First-principles data

Compound  Symmetry  Functional  Remark  Result  measured
Ca₂MgAl₃  R-3m, no. 166  r2SCAN  -  formation energy relative to the convex hull 25 meV/atom; cohesive energy per atom 3.06 eV/atom; total DOS at the Fermi energy 0.49 per eV per atom; bare electronic specific heat coefficient γ 6.90 mJ/(mol K²); ρ_calc 2.27 g/cc  -
Sr2Rh12As7  P-6  r2SCAN  -  formation energy relative to the convex hull 6 meV/atom; cohesive energy per atom 4.92 eV/atom; total DOS at the Fermi energy 0.60 per eV per atom; bare electronic specific heat coefficient γ 29.8 mJ/(mol K²); ρ_calc 9.51 g/cc  -
calcium nitride fluoride (Ca₂NF)  R-3m, no. 166  PET-OMAD-S (machine-learned potential)  -  frequency of the lowest Γ-point optical mode (negative values denote imaginary frequencies) 140.2 1/cm; mean linear expansion coefficient α at 300 K 25.43 ppm/°C; in-plane (⊥ c) coefficient of linear thermal expansion at 300 K 19.55 ppm/°C; αc at 300 K 37.19 ppm/°C; Grüneisen parameter at 300 K 2.115; isobaric heat capacity at 300 K 90.92 J/(mol K)  -
Ag6AlSn  P4/mmm  r2SCAN  -  formation energy relative to the convex hull 56 meV/atom; cohesive energy per atom 2.99 eV/atom; total DOS at the Fermi energy 0.29 per eV per atom; bare electronic specific heat coefficient γ 5.44 mJ/(mol K²); ρ_calc 9.28 g/cc; DFT+SOC formation energy 0.017 eV/atom  -
Pt₅CdGe  P4/mmm, no. 123  r2SCAN  -  formation energy relative to the convex hull 8 meV/atom; cohesive energy per atom 5.09 eV/atom; total DOS at the Fermi energy 0.62 per eV per atom; bare electronic specific heat coefficient γ 10.15 mJ/(mol K²); ρ_calc 16.86 g/cc; DFT+SOC formation energy -0.288 eV/atom  -
Gd₃FeIn  Pm-3m, no. 221  PBEsol+DMFT  -  linear specific heat coefficient γ 16.135 mJ/(mol K²)  -
La3BiTe2  P-3m1  r2SCAN+rVV10  -  formation energy relative to the convex hull 5 meV/atom; cohesive energy per atom 5.05 eV/atom; total DOS at the Fermi energy 0.53 per eV per atom; bare electronic specific heat coefficient γ 7.44 mJ/(mol K²); ρ_calc 7.05 g/cc; DFT+SOC formation energy -1.665 eV/atom  -
HfNb₂O₄  I4₁/amd, no. 141  PBEsol+DMFT  -  linear specific heat coefficient γ 6.244 mJ/(mol K²)  -
amorphous (SnO₂)₀.₅₅₇(Al₂O₃)₀.₁₉(SiO₂)₀.₁₇₇(In₂O₃)₀.₀₇₆  -  r2SCAN+rVV10  a learned potential made the glass  vibrational entropy at 300 K 2.08 k_B per atom; zero-point vibrational energy 79.1 meV/atom  -
ScNi₃Si₂  P6/mmm, no. 191  r2SCAN, harmonic, at constant volume  -  CV(298 K) from r2SCAN harmonic phonons 132.0 J/(mol K)  -
TaV₃C₂As₂  P3m1, no. 156  r2SCAN  -  formation energy relative to the convex hull 35 meV/atom; cohesive energy per atom 5.99 eV/atom; total DOS at the Fermi energy 0.49 per eV per atom; bare electronic specific heat coefficient γ 9.20 mJ/(mol K²); ρ_calc 8.49 g/cc; DFT+SOC formation energy -0.617 eV/atom  -
LuRuB₂  Pnma, no. 62  r2SCAN  -  formation energy relative to the convex hull 0.0 meV/atom; cohesive energy per atom 6.46 eV/atom; total DOS at the Fermi energy 0.58 per eV per atom; bare electronic specific heat coefficient γ 5.44 mJ/(mol K²); ρ_calc 10.42 g/cc  Sommerfeld coefficient = 7.04 mJ/(mol K²) (at a low temperature, from the heat capacity)